Within vdW-DF-cx, MgZn₂F₆ [#162] is found to have a lowest optical phonon frequency at Γ (imaginary shown as negative) of 77.84 cm⁻¹.
Within DFT (r2SCAN), gallium(III) iodate [#173] (T/K = 300) is found to have a lattice component of thermal conductivity (κ_l) of 1.8 W m-1 K-1, a lattice thermal conductivity κ_pure of isotopically pure material of 1.8 W m-1 K-1, a lattice thermal conductivity including grain-boundary scattering (100 nm grains) of 1.4 W m-1 K-1, a thermal diffusivity of the lattice of 0.84 mm²/s, a constant-volume heat capacity of 2.15 MJ/(m³ K) and a heat-capacity-weighted mean anharmonic linewidth relative to frequency (%) of 2.3.
Within r²SCAN+rVV10 with HSE06 band edges, orthorhombic GeS(100) on hexagonal MoS₂(0001) is found to have a valence band offset of GeS with respect to MoS₂ of 0.520 eV and a conduction band offset of GeS with respect to MoS₂ of 0.762 eV.
Sr5Mg4Al [P4/mmm] was studied in DFT (r2SCAN), where its Drude plasma energy ħΩ_p equals 3.99 eV, its RMS Fermi velocity equals 5.19 ×10⁵ m/s, its figure of merit ρ_0λ equals 17.7 ×10⁻¹⁶ Ω m², its lowest plasma frequency ω_p equals 3.62 eV, its highest plasma frequency ω_p in any direction equals 4.16 eV and its resistivity–mean free path product along the best axis equals 16.0 ×10⁻¹⁶ Ω m².
Within DFT (r2SCAN), Sc₂PtAu₆ [#12] is found to have a ⟨ε_2^inter⟩ (800–2500 nm) of 30.
Within DFT (r2SCAN), Ti₃RhP₂ [#115] is found to have an average Bader volume per Ti atom of 10.0 Å3, an average Bader volume per Rh atom of 16.9 Å3 and an average Bader volume per P atom of 19.6 Å3.
ScAlCO [#186] (uniaxial strain ε = +1.6% along [11̄00]) was studied in DFT (PBEsol), where its volume per atom equals 12 Å^3/atom. As measured, unstrained ScAlCO (R-3m) has a volume of 11.55 Å³/atom (293 K, diffraction).
BaIn₂As₂ [#10] was studied in r²SCAN+rVV10 and r²SCAN, where its electron–LO-phonon coupling constant α_e equals 0.286, its electron polaron binding energy E_p equals 5.6 meV, its polaron effective mass m*_p (electron) equals 0.12 m_e, its dimensionless Fröhlich hole–phonon coupling constant equals 0.449, its stabilisation energy of the hole polaron equals 9.1 meV and its m* (hole polaron) equals 0.26 m_e.
the Na/GaSb(110) interface was studied in DFT (r2SCAN), where its interfacial energy γ equals -1.07 J m-2.
MnWF₆ [#148] was studied in r²SCAN+U shifted to the HSE06 gap, where its n_∞ equals 1.58, its electronic dielectric constant equals 2.50, its refractive index at a wavelength of 589 nm equals 1.61, its long-wavelength Δn equals 0.017, its birefringence at a wavelength of 589 nm equals 0.039 and its photon energy hν at the 1 per micron onset of direct absorption equals 2.21 eV.
Within HSE06 + spin-orbit coupling, electrons in SrNb6O16 [Amm2] is found to have a peak τ-scaled power factor σS²/τ at 300 K of 13 ×10¹⁰ W/(m K² s), a peak τ-scaled power factor σS²/τ at 600 K of 24 ×10¹⁰ W/(m K² s) and a peak τ-scaled power factor σS²/τ at 900 K of 36 ×10¹⁰ W/(m K² s).
Within DFT (r2SCAN), the (110) surface of K3Ag2F7 [Ccce] (ending in F over F, K and F) is found to have a surface energy γ of 0.4 J m-2.